| formula | symmetry | method | volume [Å^3/atom] | experiment |
|---|---|---|---|---|
| K₅OBrCl₂ | Immm | r²SCAN+rVV10 | 29.8 | - |
| mercury(I) sulfate (Hg₂SO₄) | P2/c | HSE06+D3 | 16.8 | volume = 16.59 Å³/atom (295 K, diffraction) |